DFT results

## CaMgCu2Ga2 (P-3m1)
r²SCAN results
mean atomic volume: 18 Å³ per atom

## SrAgP (P63/mmc), interstitial Sr, in the growth environment that most promotes this defect
r2SCAN with HSE06 band edges results
remark: further charges may be stable
E_f(q = +2, EF = E_VBM): 3.69 eV
E_f(q = +1, EF = E_VBM): 4.26 eV

## ZnGaAl2 (P4/mmm)
r²SCAN results
formation energy per atom: 0.1 eV/atom

## disilver trioxide (Fdd2), N substituting for O, Wyckoff position 16b at (0.02, 0.33, 0.12)
r2SCAN with HSE06 band edges results
unpaired electron count at charge +1: 0.00
unpaired electron count at charge 0: 1
unpaired electron count at charge -1: 0.00

## Ta2W3CrN6 (C2/m)
LDA results
remark: doubtful: it includes the strain energy of another functional's geometry
formation energy per atom: -1.1 eV/atom

## K2PaPuSe4 (P2/m)
r2SCAN+rVV10 results
Pa-site μ_spin magnitude (incl. SOC): 1.15 Bohr magnetons
Pu-site μ_spin magnitude (incl. SOC): 4.87 Bohr magnetons
net spin moment with SOC: 6.76 μB per formula unit

## Y6Co2Te (Immm)
r²SCAN results
Fermi-level spin polarization: -9 %

## PdSn2 (Fm-3m), ε_[001] = -1.5%, uniaxial
MS0 results
mean atomic volume: 22 Å³ per atom
experimental value: unstrained PdSn2 (I41/acd): volume 21.37 Å³/atom (diffraction)

## CoRuGaAl (F-43m)
r²SCAN results
interband ε2 at 3 eV: 11
interband ε2 at 5 eV: 5.9

## Hf7ZrO16 (P-1), Al on Hf's site, site 2i at 0.33 0.09 0.97
r2SCAN with HSE06 band edges results
transition level ε(0/1-) measured from the VBM: 1.11 eV
transition level ε(0/1-) measured down from the CBM: 4.48 eV

## amorphous In57Ga33Sn10 oxide
r2SCAN+rVV10 results
remark: a learned potential made the glass; this method failed its lab check; its conductivities tend to be low
Allen-Feldman thermal conductivity at 100 K: 0.445 W m-1 K-1
Allen-Feldman thermal conductivity at 150 K: 0.588 W m-1 K-1
Allen-Feldman thermal conductivity at 200 K: 0.685 W m-1 K-1
Allen-Feldman thermal conductivity at 250 K: 0.752 W m-1 K-1
Allen-Feldman thermal conductivity at 400 K: 0.855 W m-1 K-1
Allen-Feldman thermal conductivity at 500 K: 0.885 W m-1 K-1

## Y3Fe3Sn (Cmcm)
MACE-MPA-0 (machine-learned potential) results
mean atomic volume: 21 Å³ per atom

## Li3TiV4O8 (C2/m)
r2SCAN+U results
mean atomic volume: 9 Å³ per atom

## GaAl4P5 (Imm2), Si on Ga's site, in the growth that favours it most
r2SCAN with HSE06 band edges results
formation energy for EF in the middle of the band gap: -0.10 eV

## magnesium sulphide (Pmmn), in the unit cell of MgSe
HSE06 results
calculated minimum direct energy gap: 3.902 eV

## Ba2Ag3Zn4In (P-4m2)
r²SCAN results
density of states at the Fermi level: 0.56 per eV per atom

## Cs2SrCdCl6 (Fm-3m), +1.6% biaxial strain in the (110) plane
r2SCAN+D4 results
mean atomic volume: 33 Å³ per atom

## Be2SnGeP4 (I-4)
PBEsol results
compression modulus: 83 GPa

## SrMg5In6 (Cmmm)
r²SCAN results
calculated band gap: 0.0 eV

## tetragonal BaTiO3 (100)/cubic ZnS (110)
r2SCAN+rVV10 results
shortest interfacial contact distance: 2.04 angstrom

## Zr2MnCu (Immm)
PBEsol results
mean density of states in a window of roughly ±0.4 eV centred on EF: 0.882 states/eV per atom

## UCuP2 (P4/nmm)
r²SCAN results
mean density of states in a window of roughly ±0.2 eV centred on EF: 0.522 states/eV per atom
spin polarization near the Fermi level: 75.33 %
Voigt–Reuss–Hill shear modulus: 63.74 GPa
Hill-averaged Young's modulus: 160.9 GPa
second-order elastic constant C11: 212.8 GPa
second-order elastic constant C12: 47.07 GPa

## Sr4RhAg, (010)-oriented film, with a thickness of about 14 Å, orientation given in the ordered crystal's own axes
PBEsol results
WF: 2.7 eV

## MgPb7Se4S4 (Cm)
r2SCAN+rVV10 results
calculated band gap: 0.9 eV

## YbBPO5 (P3221)
HSE06 results
calculated band gap: 3.4 eV

## NbMo (Amm2)
PBEsol results
mean atomic volume: 16 Å³ per atom

## TiNbPd (P4/nmm)
r²SCAN results
density of states at the Fermi level: 0.89 per eV per atom

## ZrWCoSi2 (I-4m2), biaxial ε∥ = +1.5%, (001) plane
PBEsol+DMFT results
largest long-lived d-shell local moment in the paramagnetic state: 0.500 Bohr magnetons
maximum short-time (τ = 0) d-shell moment: 1.484 Bohr magnetons
mass enhancement m*/m: 1.408

## NiTi2O2(PO4)2 (P21/c), at 600 K
r2SCAN+U results
upper cut-off frequency enclosing 50% of the integrated spectral thermal conductivity κ(ω) for 100 nm grains: 86 cm-1
upper cut-off frequency enclosing 90% of the integrated spectral thermal conductivity κ(ω) for 100 nm grains: 400 cm-1

## cubic BAs (F-43m)
r²SCAN results
NLO coefficient d_powder: 10.9 pm/V
maximum second-order NLO coefficient d for co-polarized fundamental and SH waves: 14.9 pm/V
refractive index n: 3.053
nonlinear optical Miller delta δM: 0.019 pm/V
experimental value: refractive index 3.29 (at 657 nm, Fabry-Perot interference)

## Rb2LiTaSe4 (Fddd)
r2SCAN+rVV10 results
formation energy per atom: -1.3 eV/atom

## Hf2TaNi (P4/mmm)
r²SCAN results
perceptual lightness L*: 84
CIELAB a*: -1
CIELAB b*: 9
colour coordinate C* (CIELAB): 9